Simulation summary

## Zr2Ni(211)/BaAu2P4(001) interface
r²SCAN+rVV10 results
shortest distance across: 2.25 Å

## orthorhombic Cs5AuO2(CO3) (Pmm2)
r²SCAN+rVV10 results
energy above hull: 62 meV/atom
cohesive energy: 3.97 eV/atom
density: 4.86 g/cm³
formation energy with spin-orbit coupling: -1.500 eV/atom

## HfIr3(110)/rhombohedral CuAlO2(01-12) interface
r²SCAN+rVV10 results
remark: this method failed a lab check: work of separation
work of separation: 1.83 J/m²

## tetragonal La2NiIrB2N2 (P-4m2)
DFT-r2SCAN results
bulk modulus: 179 GPa

## rhombohedral zinc nickel iron oxide ZnNiFe4O8 (R3m)
r²SCAN+U results
volume: 11 Å³ per atom

## tetragonal beryllium dihydride (BeH2) (P41212), (102) slab
DFT-r2SCAN results
surface energy: 0.6 J/m²

## Ba2NH (R-3m)
DFT-r2SCAN results
energy above hull: 13 meV/atom
cohesive energy: 3.47 eV/atom
density: 5.01 g/cm³

## hcp Tm (P63/mmc)
LAK results
volume: 32 Å³ per atom
experiment: volume = 30.27 Å³/atom (diffraction)

## tetragonal ordered AlSb0.5P0.5 (P-4m2), 600 K
r²SCAN+rVV10 results
lattice thermal conductivity (a): 20 W/(m K)
lattice thermal conductivity (b): 20 W/(m K)
lattice thermal conductivity (c): 14 W/(m K)

## Fe-B-Co-Nb-Ag metallic glass (18 at.% B, 5 at.% Co, 2 at.% Nb and 0.2 at.% Ag, balance Fe)
DFT-r2SCAN results
remark: a learned potential made the glass
density: 7.50 g/cm³

## La5Ni (Cmcm)
DFT-r2SCAN results
states at the Fermi level: 0.93 per eV per atom

## monoclinic niobium diphosphide (NbP2) (C2/m), +2% biaxial strain parallel to (001)
HSE03 results
volume: 16 Å³ per atom

## spinel HgAl2Se4, hole-type charge carriers
r²SCAN+SOC results
remark: The undoped crystal's own electrons and holes change the coefficient by 10 μV/K or more up to 10¹⁸ per cm³ at 900 K, and the second set's often at heavier doping and lower temperature too. Those values hang on the gap, and on giving electrons and holes the same relaxation time. r2SCAN usually makes a gap too narrow. HSE06 gives these bands a gap of 1.27 eV
Seebeck coefficient at 900 K (doping 1e+18 per cm³): 437 μV/K
Seebeck coefficient at 900 K (doping 1e+19 per cm³): 536 μV/K
Seebeck coefficient at 900 K (doping 1e+20 per cm³): 343 μV/K
Seebeck coefficient at 900 K (doping 1e+21 per cm³): 151 μV/K

## Ca5Al5Sn (P-6m2)
DFT-r2SCAN results
resistivity times mean free path along worst axis: 37.0 ×10⁻¹⁶ Ω m²

## CuHg2BS4 (I-4), electrons
HSE06+SOC results
highest power factor over relaxation time (with a coefficient of at least 100 microvolt per K, 300 K): 1.7 ×10¹⁰ W/(m K² s)
highest power factor over relaxation time (with a coefficient of at least 100 microvolt per K, 600 K): 4.7 ×10¹⁰ W/(m K² s)

## rhombohedral lutetium rhodium hydride LuRhH6 (R-3m)
DFT-PBEsol results
calculated smallest direct gap: 1.723 eV

## tetragonal intermetallic CoPt4Zn (P4/mmm)
DFT-r2SCAN results
energy of formation: -0.3 eV per atom

## Y2(CN2)3 (C2/m)
DFT-r2SCAN results
highest mode slope: 6.9 cm-1/GPa
highest mode Gruneisen parameter: 0.32
least Gruneisen parameter of modes from 50 cm-1: -0.55
bulk modulus: 96 GPa

## calcite-type gallium orthoborate (R-3c)
a photodiode's simulation (drift-diffusion, with HSE06's gap and AMSET on r²SCAN's bands) results
remark: for evenly absorbed light, since the calculation absorbs none
photodiode bandwidth: 1.86 GHz
saturation current density: 732.2 A/cm²

## monoclinic intermetallic TiW (P21/m)
DFT-r2SCAN results
interband ε2 (3 eV): 17
interband ε2 (5 eV): 18

## rhombohedral intermetallic NpRh3 (R-3m)
SOGGA results
remark: doubtful: the cell isn't fully relaxed
density of states within about 0.4 eV of the Fermi level: 2.721 states/eV per atom
largest spin moment on one atom: 0.000 μB

## orthorhombic magnesium ditelluride (MgTe2) (Pnnm)
HSEsol results
energy of formation: -0.7 eV per atom

## tetragonal CClN (I4mm)
rVV10 results
calculated smallest direct gap: 5.181 eV

## tetragonal intermetallic BaAgAu2Zn (I-4m2)
DFT-r2SCAN results
states at the Fermi level per eV per atom of its element (Ba 5d): 0.72
states at the Fermi level per eV per atom of its element (Ag 4d): 0.036
states at the Fermi level per eV per atom of its element (Au 5d): 0.066
states at the Fermi level per eV per atom of its element (Zn 3d): 0.005

## monoclinic rubidium thallium silver fluoride RbTlAgF3 (P21/m)
DFT-r2SCAN results
hole mass (along b): 0.79 m_e
hole mass (along c): 1.5 m_e
hole mass (normal to the bc plane): 47 m_e

## orthorhombic intermetallic PdPtSn2 (Pmn21)
DFT (LDA) results
density of states within about 0.4 eV of the Fermi level: 0.287 states/eV per atom

## CsGeI3(11-20)/RuP2(101) interface
r²SCAN+rVV10 results
work of separation: 0.66 J/m²
shortest distance across: 2.42 Å
interface dipole: 0.24 eV

## K4PbF6 (R-3c), electrons
r²SCAN+SOC results
remark: The electrons are so heavy that they may hop rather than move in bands, which the calculation assumes
highest power factor over relaxation time (300 K): 8.8 ×10¹⁰ W/(m K² s)
highest power factor over relaxation time (600 K): 7.1 ×10¹⁰ W/(m K² s)
highest power factor over relaxation time (900 K): 5.6 ×10¹⁰ W/(m K² s)

## InGaZnO4 (P2/m), Zn on Ga's site next to a vacancy of In, an ordered alloy
DFT-HSE06 results
remark: Zn_Ga–v_In(0) can rearrange into a lower defect; the host may rearrange around Zn_Ga–v_In(0); Zn_Ga–v_In can rearrange into a lower defect; the host may rearrange around v_In(0)
binding energy (positive if they attract) (between neutral defects): 0.70 eV

## rhombohedral Zr3TaC2N2 (R-3m), -3% biaxial strain parallel to (0001)
PET-OMat-S (machine-learned potential) results
lowest optical phonon at the zone centre (negative if imaginary): 110.5 cm⁻¹

## monoclinic lanthanum yttrium oxide La3YO8 (Cm), using the YLu3O8 cell parameters
HSE06+BSE results
remark: doubtful
binding energy of the lowest direct exciton: 1.382 eV
energy of the lowest bright exciton: 4.209 eV
refractive index at 589 nm with excitons: 2.123

## LaYPtGa (Amm2)
DFT-r2SCAN results
field gradient Vzz (La): 6.51 ×10²¹ V/m²
field gradient's asymmetry (La): 0.29
quadrupole coupling size (La): 32.4 MHz
highest NQR line (La): 6.89 MHz
field gradient Vzz (Y): 2.30 ×10²¹ V/m²
field gradient's asymmetry (Y): 0.64